- KCu2(SO4)2(OH)2 [C2/m, no. 12]: r2SCAN and HSE06 static dielectric constant 6.4
- BaLa2HfO6 [R3], on the lattice of SrLa2HfO6: DFT-PBEsol static dielectric constant 17.1
- Ge4Si5O18 [C2/c, no. 15]: DFT-r2SCAN static dielectric constant 5.2
- strontium lanthanum silver telluride SrLaAgTe3 [Cmcm, no. 63]: r2SCAN and r2SCAN+rVV10 static dielectric constant 15.6
- scandium indium aluminum nitride Sc3In3AlN7 [R3m, no. 160]: DFT-r2SCAN static dielectric constant 39.9
- indium gallium aluminum phosphide InGaAl4P6 [P3m1, no. 156], -3% (0001) biaxial strain, out-of-plane dimension fixed: DFT-PBEsol static dielectric constant 11.0
- potassium tin chloride K2SnCl6 [P-3m1, no. 164]: DFT-PBEsol static dielectric constant 10.3
- indium tungsten oxide In6WO12 [R-3, no. 148]: DFT-PBEsol static dielectric constant 39.6
- CdGa4As4Se [R3m, no. 160]: DFT-r2SCAN static dielectric constant 13.4
- gallium aluminum telluride GaAlTe3 [Cc, no. 9]: r2SCAN and r2SCAN+rVV10 static dielectric constant 11.7
- barium gallium tantalum oxide Ba2GaTaO6 [I4/mmm, no. 139], at the lattice parameters of Sr2GaTaO6: DFT-PBEsol static dielectric constant 21.3
- MgCdZnTeO6 [R3]: DFT-PBEsol static dielectric constant 13.0
- Ba3NiSb2O9 [P63mc]: r2SCAN+rVV10, with PBEsol+U's ε∞ static dielectric constant 17.6; vs measured: Ba3NiSb2O9 (P63/mmc): static permittivity 14 (ceramic, at 7.8 GHz)
- CsTi(C2O4)2·5H2O [P21/m, no. 11]: r2SCAN+U+rVV10 and HSE06 static dielectric constant 5.4
- La2OS2 [Pnma, no. 62]: DFT-r2SCAN static dielectric constant 19.4
- perovskite KZnF3: DFT-HSE06 static dielectric constant 9.3; vs measured: static permittivity 8.85
- Co2Si(P2O7)2 [C2/c, no. 15]: r2SCAN+U and HSE06 static dielectric constant 6.1
- Li2MnP2O7 [P21/c, no. 14]: r2SCAN+U and HSE06 static dielectric constant 7.0
- Li3Cl2At [Imm2]: DFT-PBEsol static dielectric constant 5.7
- LiFeGe2O6 [C2/c]: r2SCAN+U and HSE06 static dielectric constant 10.5
- BiSc2SbO8 [Cmmm, no. 65]: DFT-r2SCAN static dielectric constant 15.3
- Ba2HgS2Br2 [C2/m]: DFT-PBEsol static dielectric constant 7.3
- PdTiF6 [R-3]: r2SCAN and HSE06 static dielectric constant 7.2
- yttrium gold oxide YAuO2 [R-3m, no. 166]: DFT-r2SCAN static dielectric constant 11.1
- rubidium silver aluminum chloride Rb2AgAlCl6 [Fm-3m, no. 225]: DFT-r2SCAN static dielectric constant 8.8
- ordered Cs2S0.5Se0.5 [R-3m, no. 166]: DFT-PBEsol static dielectric constant 7.1
- cobalt ruthenium fluoride CoRuF6 [R-3, no. 148]: r2SCAN+U and HSE06 static dielectric constant 5.5
- sodium zirconium selenide Na2ZrSe3 [C2/m, no. 12]: DFT-r2SCAN static dielectric constant 19.7
- cadmium scandium sulfide CdSc2S4 [P-42m, no. 111], at the lattice parameters of CdAl2S4: DFT-PBEsol static dielectric constant 10.2
- scheelite YNbO4: DFT-r2SCAN static dielectric constant 18.6
- lutetium tantalum oxide LuTaO4 [I-4m2, no. 119]: DFT (LDA) static dielectric constant 53.7; vs measured: LuTaO4 (M'-type fergusonite, P2/a, P2/c): static permittivity 16.2 (ceramic, 300 K, infrared reflectivity fit)
- Ba4In2Te2Se5 [P4/mbm]: r2SCAN and r2SCAN+rVV10 static dielectric constant 13.5